First-principles data

Q: What does r²SCAN give for EuAlF6 (Fm-3m)?
A: The magnetisation is 0.53 T.

Task: estimate the r²SCAN result for berthierite (FeSb2S4) (Pnma, orthorhombic).
Answer: volume 22.4 Å³/atom
In experiments on FeSb2S4 (Pnma), the volume is 21.65 Å³/atom (diffraction).